At the MACE-MPA-0 (machine-learned potential) level, Sr2Au2Bi in Cmmm shows a Hill shear modulus of 14.86 GPa, a VRH-averaged elastic modulus E of 39.24 GPa, a νH of 0.320, a polycrystalline P-wave velocity of 2.523 km/s, a polycrystalline shear wave velocity of 1.297 km/s and a θD from the mean sound velocity of 140.3 K. According to DFT-HSE06, Mo2PtNi in Pmm2 has a bulk modulus of 286 GPa. According to DFT-r2SCAN, Al2SiO5 in Pnnm has a Pugh ratio (K/G) of 1.62, a longitudinal wave speed cL of 9.58 km/s, a S-wave velocity VS of 5.58 km/s, an average acoustic velocity of 6.19 km/s, a Debye temperature of 836 K and a minimum lattice contribution to the thermal conductivity of 2.4 W/m·K. Measurements on it find a longitudinal speed of sound of 9.76 km/s (Voigt average of Brillouin elastic constants of Vaughan and Weidner), a transverse speed of sound of 5.65 km/s (Voigt average of Brillouin elastic constants of Vaughan and Weidner), a mean speed of sound of 6.204 km/s (measured elastic constants) and a Debye temperature of 838 K (single crystal, from elastic constants, mean sound speed from measured single-crystal elastic constants). According to rVV10, 2H-MoTe2 ([11-20], [0001] shear strain component = +1.2%) has a lowest ω_opt(Γ) (< 0 if imaginary) of 22.51 cm^-1. According to DFT-r2SCAN, interstitial N (N_i) diffusion in β-Ga2O3 (q=+1, unpaired electrons: 2) (remark: If the spin changes on the way, to 0 unpaired electrons, the barrier in r2SCAN could be as low as 1.16 eV, or lower if opposite spins part; If the spin changes on the way, to 0 unpaired electrons, the barrier in HSE06 could be as low as 1.17 eV, or lower if opposite spins part; In r2SCAN, in the smaller cell, this record's own spin lies at only 1.11 eV at the highest saddle of the path with 0 unpaired electrons) has a ΔEm ([0 1 0] direction) of 1.80 eV, an upper-bound estimate of the (2 0 -1) in-plane migration energy barrier of 2.76 eV and an upper-bound migration barrier for 3D percolation of 2.85 eV. According to r²SCAN+rVV10, Cu2WSe4 in I-42m has a mean Cu Bader volume of 14.1 Å^3, a mean W Bader volume of 15.8 Å^3 and a mean Se Bader volume of 30.1 Å^3. According to DFT-PBEsol, Ga4Al2P3As3 in P-4m2 ([100] axis strained uniaxially by +3%) (remark: doubtful) has a direction-averaged optical dielectric constant of 11.10 and a long-wavelength index of refraction (isotropic average) of 3.331. According to DFT-r2SCAN, Ca2CoPt3Ge4 in P-4m2 has a modulus of rigidity (G) of 35.7 GPa, a modulus of elasticity of 96.9 GPa, a ν of 0.36, a mass density of 9.24 g/cm^3, a bulk modulus of elasticity of 112 GPa and a universal anisotropy index (5G_V/GR + KV/KR − 6) of 0.32. According to r²SCAN + spin-orbit coupling, Co2Ni8Ge in C2/m has a spin-only magnetisation of 0.80 T. According to DFT-PBEsol, K2NaZrOF5 in I4mm has a heat of formation of -3.13 eV atom⁻¹. According to DFT-r2SCAN, TmOsB2 in Pnma has a single-crystal elastic constant C11 of 392 GPa, a single-crystal elastic constant C12 of 90.4 GPa, a single-crystal elastic constant C13 of 144 GPa, a single-crystal elastic constant C22 of 449 GPa, a single-crystal elastic constant C23 of 172 GPa and a single-crystal elastic constant C33 of 395 GPa. At the DFT-PBEsol level, a Ga-on-Sb substitution in NiAs-type CoSb (substituted fraction x = 1/16) shows a ΔE_sub of 0.33 eV. According to DFT-r2SCAN, Hf4Al11Si in Pmmm has a L* of 81, a CIE a* of 0.00, a CIE b* of 3 and a chroma in the CIE L*a*b* colour space of 3. At the DFT-r2SCAN level, RhPtGe2 in Pmn2_1 shows an average net Bader charge per Rh atom of -0.36 e, an average net Bader charge per Pt atom of -0.72 e and an average net Bader charge per Ge atom of 0.54 e. At the DFT-HSE06 level, C2H9Ag2N2S3Sb in Pc shows a high-frequency dielectric constant ε∞ of 4.55, a refractive index (RI) of 2.13, a birefringence δ of 0.312, an optical reflectivity at photon energies below Eg of 0.131 and a high-frequency polarizability α∞ of 30.3 Å³ per formula unit. According to r²SCAN+DMFT at 600 K with a fixed double counting, paramagnetic, L12 Fe3Pt in Pm-3m has a DMFT spectral gap in the paramagnetic state of 0.0 eV and a DMFT persistent local moment of 1.90 μB.